Computed values

crystal, space group, case, method, calculated band gap E_g [eV], experiment
RbAu, Pm-3m, start: r²SCAN, GW (G0W0@r2SCAN), 1.5, -
Nb2TaC3, P-3m1, -, PBE+SOC, 0.0, -
Li5H3(OH)2, I4/mmm, -, hybrid DFT (HSE06), 3.4, -
Ce2B3C2, "Cmmm, orthorhombic", -, DFT (PBE), 0.0, -
ThAgTl, "P6_3mc, hexagonal", -, DFT (PBEsol), 0.0, -
ScAlAs2, "P3m1, trigonal", -, GW (G0W0@PBE), 2.3, -
OsOBr2, "Immm, orthorhombic", -, optB86b-vdW, 0.0, -
4H-SiC, "P6_3mc, hexagonal", under biaxial strain of +4.5% in the (0001) plane, GW (G0W0@PBE), 2.6, "unstrained SiC (4H, P63mc): band gap 3.23 eV (300 K)"
GaAl2N3, "P3m1, trigonal", under biaxial strain of -3% in the (0001) plane, DFT (PBE), 2.9, "GaAl2N3 (alloy, P63mc): band gap 4.87 eV (film, optical transmittance and reflectance)"
BaMg2Sb2, "P-3m1, trigonal", -, PW91, 0.9, -
AgIn5Se8, "P-42m, tetragonal", -, hybrid DFT (HSE06), 1.2, "band gap 1.1 eV (polycrystal, UV-vis absorption edge)"
AlBO3, "Pbcn, orthorhombic", -, r2SCAN0, 9.5, -
RbAu3Zn4, "P4/mmm, tetragonal", -, DFT (r2SCAN), 0.0, -
Li2VCl4, "Cmmm, orthorhombic", -, DFT (PBE), 1.6, -
w-BN, "P6_3mc, hexagonal", -, PBE+D3(BJ), 5.2, "BN (h-BN, P63/mmc): band gap 5.9 eV (approximate)"
NaTlO2, "R-3m, rhombohedral", at a pressure of 3 GPa, MS2, 0.8, -